Within r2SCAN meta-GGA, Pt₅SiY [P4/mmm, no. 123] is found to have a plasma frequency of 4.41 eV, a rms Fermi velocity of 7.63 ×10⁵ m/s, a resistivity times mean free path of 20.3 ×10⁻¹⁶ Ω m², a lowest plasma frequency of 3.43 eV, a highest plasma frequency of 4.82 eV and a resistivity times mean free path along best axis of 16.7 ×10⁻¹⁶ Ω m². Within RPBE, rhenium tetraboride (ReB₄) [P6₃/mmc, no. 194] is found to have a lattice constant a of 2.951 Å and a lattice constant c of 10.866 Å. Experiment gives it a = 2.93, c = 10.815 Å (hexagonal, puckered boron layers linked by B2 dumbbells, 300 K, synchrotron powder XRD).